Computed values

formula & symmetry & system & theory & remark & result & measured \\
\hline
SrMg2Sb2 & P-3m1, no. 164 & -1% biaxial strain in the (0001) plane & HSE06@PBE & - & calculated E_gap 1.54 eV & - \\
trigonal YOF & - & temperature: 300, grain: 20 & Boltzmann equation in r2SCAN & - & average κ_L at room temperature (BTE, r2SCAN) 7.58 W/m-K; smallest eigenvalue of the κ_L tensor at room temperature (r2SCAN-BTE) 5.84 W/m-K; κ_ph anisotropy ratio (max/min, 300 K, r2SCAN-BTE) 1.45; ⟨Γ/ω⟩ (phonon BTE, r2SCAN, 300 K) 2.6 %; Wigner coherence term as a fraction of the total lattice thermal conductivity at room temperature (r2SCAN, Boltzmann transport) 5 %; κ_L (r2SCAN, T = 300 K, grain size 20 nm) 3.9 W/m-K & - \\
AgErTe2 & P-421m, no. 113 & - & phonons at Γ and the response to a field (PBEsol) & - & static permittivity entered in the AMSET transport calculation 19.3; effective polar optical phonon energy ħω_po 17 meV & - \\
FeAsO3 & R-3, no. 148 & - & r2SCAN+rVV10 & - & theoretical density 4.47 g/cm^3; ΔE vs. competing phases 52 meV per atom; energy of cohesion 4.77 eV/atom & - \\
Nb2Mo2N3 & R-3m, no. 166 & no spin & r²SCAN & - & theoretical density 8.79 g/cm^3; energy of cohesion 6.39 eV/atom; N(E_F) 0.30 per eV per atom & - \\
zinc-blende CdSe & F-43m & +2.4% biaxial strain in the (001) plane & GW (G0W0 from PBE) & - & calculated smallest direct gap 1.111 eV & unstrained CdSe (zincblende, F-43m): band gap 1.7 eV (300 K) \\
beta-HgS & - & - & LAK & doubtful: so small a gap may close between the k-points & calculated E_gap 0.07 eV & HgS (F-43m): optical gap 0.54 eV (film, absorption edge from transmission and reflection) \\
BaSrZr2O6 & P4/mmm, no. 123 & - & r²SCAN & - & calculated E_gap 3.81 eV & - \\
Li2AgSn & Fm-3m, no. 225 & neutral Li on the Sn site (LiSn), 32-atom cell, from the pure elements & r²SCAN & - & E_form 0.48 eV & - \\
LaBi(BO3)2 & P1, no. 1 & - & r²SCAN & - & net spin moment 0.00 μB per atom & - \\
TlCoMn3O8 & P-3m1, no. 164 & - & r2SCAN+rVV10 & - & modulus of rigidity (G) 34 GPa; modulus of elasticity 87 GPa & - \\
GaAlSe2 & P-3m1, no. 164 & - & HSE06 & - & calculated smallest direct gap 2.09 eV & - \\
Tl2Pd5Se6 & P-3m1, no. 164 & - & PBEsol & - & calculated E_gap 0.00 eV & - \\
B1 ScSb & - & at 4.5 GPa & PBEsol & - & unit-cell parameter a 5.701 Å; theoretical density 5.975 g/cm^3; average nearest-neighbour interatomic distance 2.851 Å; shortest Sc–neighbor distance in the first coordination shell 2.851 Å; longest Sc bond length in the first coordination shell 2.851 Å; change in cell volume -5.458 % & ScSb (NaCl type, Fm-3m) at ambient pressure: a = 5.859 Å \\
cubic NbC & - & +2.4% uniaxial strain along [110] & PBEsol & - & lowest Γ-point phonon frequency excluding acoustic modes (imaginary reported as negative) 514.2 1/cm; electron-phonon coupling strength λ 0.851; electron mean free path at room temperature 3.787 nm & unstrained NbC (Fm-3m): electron–phonon coupling constant 0.61 \\
WTa2Pt & P4/mmm & - & PET-OMat-S (machine-learned potential) & - & enthalpy of formation -0.28 eV/atom & - \\
Ir2In5 & I4/mmm, no. 139 & - & r²SCAN & - & theoretical density 10.13 g/cm^3; ΔE vs. competing phases 29 meV per atom; energy of cohesion 3.99 eV/atom; N(E_F) 0.48 per eV per atom & - \\
ZnBe5O6 & Pmn21, no. 31 & - & r²SCAN & - & theoretical density 3.79 g/cm^3; energy of cohesion 5.84 eV/atom & - \\
Cd2Zn5O7 & R3m, no. 160 & neutral Zn monovacancy (VZn) (site 2 of 5), 42-atom cell & PBE & doubtful: the moment doesn't fit the electron count, so bands are partly filled on this k-mesh & net spin magnetization integrated over the cell 1.751 μ_B; largest on-site spin moment 0.338 μ_B & - \\
CeBe3Ta4O12 & P-1, no. 2 & - & r2SCAN+U & the magnetic order is undecided & net spin moment 0.00 μB per atom & - \\
strontianite (SrCO3) & Pnma & - & r2SCAN+rVV10 & - & net spin moment 0.00 μB per atom & - \\
α-Sc & - & - & PBEsol & - & incompressibility 57 GPa & bulk modulus 56.6 GPa (α, close-packed hexagonal, 300 K) \\
VBr2Cl & Fddd & - & r2SCAN+U & - & atomic volume 27.7 Å³/atom & - \\
PdAuSn & I4/mmm & - & PBEsol & - & calculated E_gap 0.00 eV & - \\
Fe2O(SO4)2(OH)·H2O & P1, no. 1 & - & r2SCAN+U & - & maximum on-site magnetic moment 3.98 μ_B; volume magnetization μ_0M 0.00 T; energy advantage of parallel spin alignment over the best alternative arrangement -9 meV per magnetic atom & - \\
CsLu3O4Br2 & P4/mmm, no. 123 & - & r2SCAN+rVV10 & - & atomic volume 19.7 Å³/atom & - \\
La2Mg5Cd3 & C222, no. 21 & - & PBEsol & - & atomic volume 25.4 Å³/atom & - \\
Sc2Rh6B & Fm-3m, no. 225 & - & PBE & - & enthalpy of formation -0.76 eV/atom & - \\
ThScInSn5 & P4/mmm, no. 123 & no spin & r2SCAN+rVV10 & - & enthalpy of formation -0.37 eV/atom & - \\
K2NaBi & P63/mmc, no. 194 & - & PBE & - & enthalpy of formation -0.41 eV/atom & - \\
TaW2Mo & F-43m & - & r²SCAN & - & DOS within ~0.2 eV of E_F 0.401 states/eV per atom; average electron speed at the Fermi level 7.593 10⁵ m/s; unscreened plasma energy averaged over polarisation directions 7.125 eV; (ρλ)_avg over directions 8.933 10⁻¹⁶ Ω m² & - \\
NbSeS & P63mc, no. 186 & - & r2SCAN+rVV10 & - & theoretical density 5.40 g/cm^3; ΔE vs. competing phases 10 meV per atom; energy of cohesion 5.30 eV/atom; N(E_F) 0.44 per eV per atom & - \\